{"compound": "Ti3P", "space_group": "Pnma", "method": "DFT-PBEsol", "computed band gap [eV]": 0.00}
{"compound": "magnesium gallium selenide", "space_group": "P-42m, no. 111", "experiment": "MgGa2Se4 (defect chalcopyrite-like, tetragonal, I-4): band gap = 2.96 eV (powder, 300 K, UV-Vis-NIR diffuse reflectance)", "method": "evGW0@r²SCAN", "computed band gap [eV]": 2.77}
{"compound": "Mo3CaBa4O12", "space_group": "Immm, no. 71", "method": "DFT-HSE06", "computed band gap [eV]": 0.82}
{"compound": "Ca3BaS4", "space_group": "Cmmm, no. 65", "system": "P-1 site ordering", "method": "DFT-HSE06", "computed band gap [eV]": 3.21}
{"compound": "RhAg4F7", "space_group": "F-43m, no. 216", "method": "DFT-HSE06", "computed band gap [eV]": 2.30}
{"compound": "ZrCuAg2", "space_group": "I-4m2", "method": "r²SCAN+SOC", "computed band gap [eV]": 0.00}
{"compound": "zirconium disulfide", "space_group": "P63mc, no. 186", "experiment": "ZrS2 (P-3m1): band gap = 1.82 eV", "method": "HSE06+D3", "computed band gap [eV]": 1.92}
{"compound": "C6H5FeO5S", "space_group": "C2/c, no. 15", "method": "r²SCAN+rVV10", "computed band gap [eV]": 2.47}
{"compound": "MoV3Cs2F12", "space_group": "R-3m, no. 166", "method": "DFT-HSE06", "computed band gap [eV]": 0.00}
{"compound": "lanthanum oxysulfide", "space_group": "I4/mmm, no. 139", "method": "DFT-HSE06", "computed band gap [eV]": 3.87}
{"compound": "C16H12N8Se2", "space_group": "P-1, no. 2", "system": "at p = 4.5 GPa", "method": "HSE06+D3", "computed band gap [eV]": 2.67}
{"compound": "Cs3Re2NCl10", "space_group": "I4/mmm", "method": "DFT-HSE06", "computed band gap [eV]": 2.15}